{"compound": "CdZn3O4", "space_group": "P-4m2", "method": "PET-OMat-S (machine-learned potential)", "lowest optical phonon frequency at Γ (imaginary shown as negative) [cm-1]": 67.07}
{"compound": "NiSn4 intermetallic", "space_group": "I4/mmm", "method": "hybrid DFT (HSE06)", "lowest optical phonon frequency at Γ (imaginary shown as negative) [cm-1]": 25.49}
{"compound": "ZrAuLi intermetallic", "space_group": "I4mm", "method": "DFT (r2SCAN)", "lowest optical phonon frequency at Γ (imaginary shown as negative) [cm-1]": 106.3}
{"compound": "PbCdGeO4", "space_group": "Pmc2_1", "system": "(100)-plane biaxial strain: +1.6%", "method": "DFT (r2SCAN)", "lowest optical phonon frequency at Γ (imaginary shown as negative) [cm-1]": 62.83}
{"compound": "Ir5Cu intermetallic", "space_group": "P4/mmm", "method": "SevenNet-l3i5 (machine-learned potential)", "lowest optical phonon frequency at Γ (imaginary shown as negative) [cm-1]": 57.98}
{"compound": "boron nitride", "space_group": "F-43m", "system": "shear strain of +3% between the [110] and [001] directions", "method": "CHGNet 0.3.0+D3(BJ) (machine-learned potential)", "lowest optical phonon frequency at Γ (imaginary shown as negative) [cm-1]": 732.5}
{"compound": "Sc3Pd2Ni intermetallic", "space_group": "P4/mmm", "system": "under uniaxial strain of -2% in the [110] direction", "method": "DFT (r2SCAN)", "lowest optical phonon frequency at Γ (imaginary shown as negative) [cm-1]": 74.00}
{"compound": "CaV2Ga4", "space_group": "I4/mmm", "method": "DFT-PBEsol", "lowest optical phonon frequency at Γ (imaginary shown as negative) [cm-1]": 116.7, "phonon-induced electrical resistivity parallel to the basal plane at room temperature [μΩ·cm]": 45.70, "phonon-limited electrical resistivity ρ_c at room temperature [μΩ·cm]": 27.37, "electron-phonon coupling constant λ": 0.347, "electron mean free path at room temperature [nm]": 4.607}
{"compound": "Zn4BeS4Te", "space_group": "R3m", "method": "DFT (r2SCAN)", "lowest optical phonon frequency at Γ (imaginary shown as negative) [cm-1]": 38.08}
{"compound": "Li4AgCl5", "space_group": "R3m", "system": "-1% uniaxial strain along [1-100]", "method": "DFT-PBEsol", "lowest optical phonon frequency at Γ (imaginary shown as negative) [cm-1]": 20.58, "average electronic part of the relative permittivity": 2.811, "n_∞ (orientational average)": 1.677}
{"compound": "PtNi5 intermetallic", "space_group": "P-6m2", "system": "in the CoNi5 lattice", "method": "PET-OMat-S (machine-learned potential)", "lowest optical phonon frequency at Γ (imaginary shown as negative) [cm-1]": 52.66}
{"compound": "KHSe", "space_group": "P21/m", "method": "BEEF-vdW", "remark": "doubtful: it relaxed to a cell whose proportions differ from the given one's by over 8%", "lowest optical phonon frequency at Γ (imaginary shown as negative) [cm-1]": 39.74}
{"compound": "Co2HfGa intermetallic", "space_group": "P4/mmm", "system": "+3% (001) biaxial strain, out-of-plane dimension fixed", "method": "MACE-MPA-0 (machine-learned potential)", "lowest optical phonon frequency at Γ (imaginary shown as negative) [cm-1]": 95.10}
{"compound": "NiCuGe3O8", "space_group": "Cm", "system": "(100)-plane biaxial strain: -0.75%", "method": "PET-OMat-S (machine-learned potential)", "lowest optical phonon frequency at Γ (imaginary shown as negative) [cm-1]": 137.2}
{"compound": "Rb2HfCl6", "space_group": "P-3m1", "system": "on the lattice of Rb2TiCl6", "method": "DFT-PBEsol", "lowest optical phonon frequency at Γ (imaginary shown as negative) [cm-1]": 38.40, "average electronic part of the relative permittivity": 3.211, "n_∞ (orientational average)": 1.792, "n_e − n_o": -0.031}
{"compound": "Ga2Li2S3Se", "space_group": "C2", "method": "DFT (r2SCAN)", "lowest optical phonon frequency at Γ (imaginary shown as negative) [cm-1]": 99.39, "average electronic part of the relative permittivity": 4.769, "n_∞ (orientational average)": 2.184}
{"compound": "Hg4Cd2STe5", "space_group": "P3m1", "system": "+1.5% [1-100] uniaxial strain, lateral dimensions fixed", "method": "DFT (r2SCAN)", "lowest optical phonon frequency at Γ (imaginary shown as negative) [cm-1]": 12.02}
{"compound": "LuSc3In4 intermetallic", "space_group": "I4/mmm", "method": "hybrid DFT (HSE06)", "lowest optical phonon frequency at Γ (imaginary shown as negative) [cm-1]": 36.29}
{"compound": "Ga2In2NSb3", "space_group": "P3m1", "method": "PET-MAD-S 1.6 (machine-learned potential)", "lowest optical phonon frequency at Γ (imaginary shown as negative) [cm-1]": 33.70}
{"compound": "CaMg2Sb2", "space_group": "P-3m1", "method": "DFT (r2SCAN)", "lowest optical phonon frequency at Γ (imaginary shown as negative) [cm-1]": 79.82, "direction-averaged lattice contribution to the thermal conductivity at room temperature [W/m-K]": 5.464, "lattice contribution to the thermal conductivity normal to the c axis at room temperature [W/m-K]": 5.717, "c-axis κ_lat at room temperature [W/m-K]": 4.958, "directionally averaged lattice thermal conductivity at room temperature without isotope scattering [W/m-K]": 5.538, "observed": "thermal conductivity 4.55 W/(m K) (polycrystal, 295 K, laser flash)"}
{"compound": "cesium gold bromide Cs2AuBr", "space_group": "P4/mmm", "method": "DFT-PBEsol", "lowest optical phonon frequency at Γ (imaginary shown as negative) [cm-1]": 41.59, "average electronic part of the relative permittivity": 4.198, "n_∞ (orientational average)": 2.049, "n_e − n_o": -0.063}
{"compound": "SnBe2GeAs4", "space_group": "I-4", "system": "(001)-plane biaxial strain: -1%", "method": "DFT (r2SCAN)", "lowest optical phonon frequency at Γ (imaginary shown as negative) [cm-1]": 91.85}
{"compound": "HfTiO", "space_group": "P3m1", "system": "on the lattice of HfZrO", "method": "hybrid DFT (HSE06)", "lowest optical phonon frequency at Γ (imaginary shown as negative) [cm-1]": 111.4}
{"compound": "TiHf2Se3S3", "space_group": "P1", "system": "P = 1.5 GPa", "method": "r2SCAN+D3(BJ)", "lowest optical phonon frequency at Γ (imaginary shown as negative) [cm-1]": 60.05}
{"compound": "mercury beryllium sulfide HgBeS2", "space_group": "Cm", "method": "DFT-PBEsol", "lowest optical phonon frequency at Γ (imaginary shown as negative) [cm-1]": 23.83}
{"compound": "P4Te3", "space_group": "R-3m", "method": "DFT (LDA)", "lowest optical phonon frequency at Γ (imaginary shown as negative) [cm-1]": 65.70}
{"compound": "Sr2H2BrI", "space_group": "P4mm", "method": "r2SCAN+D3(BJ)", "lowest optical phonon frequency at Γ (imaginary shown as negative) [cm-1]": 73.46, "average electronic part of the relative permittivity": 3.855, "n_∞ (orientational average)": 1.963, "n_e − n_o": 0.001}
{"compound": "4H-silver", "method": "GFN1-xTB (tight binding)", "lowest optical phonon frequency at Γ (imaginary shown as negative) [cm-1]": 46.25}
{"compound": "Mg2YPd2 intermetallic", "space_group": "I4/mmm", "system": "in the Mg2YNi2 lattice", "method": "PET-OMat-S (machine-learned potential)", "lowest optical phonon frequency at Γ (imaginary shown as negative) [cm-1]": 99.79}
{"compound": "HfRhPtPd intermetallic", "space_group": "Pmmm", "method": "DFT-PBEsol", "lowest optical phonon frequency at Γ (imaginary shown as negative) [cm-1]": 117.8, "electron-phonon coupling constant λ": 0.275, "electron mean free path at room temperature [nm]": 8.130}
{"compound": "Fr4Na4Te3Se", "space_group": "I4mm", "system": "+2% uniaxial strain along [110]", "method": "DFT (r2SCAN)", "lowest optical phonon frequency at Γ (imaginary shown as negative) [cm-1]": 27.46}
{"compound": "Pb2CdSn2S5", "space_group": "R-3m", "system": "-0.75% biaxial strain in the (0001) plane", "method": "DFT (r2SCAN)", "lowest optical phonon frequency at Γ (imaginary shown as negative) [cm-1]": 29.16}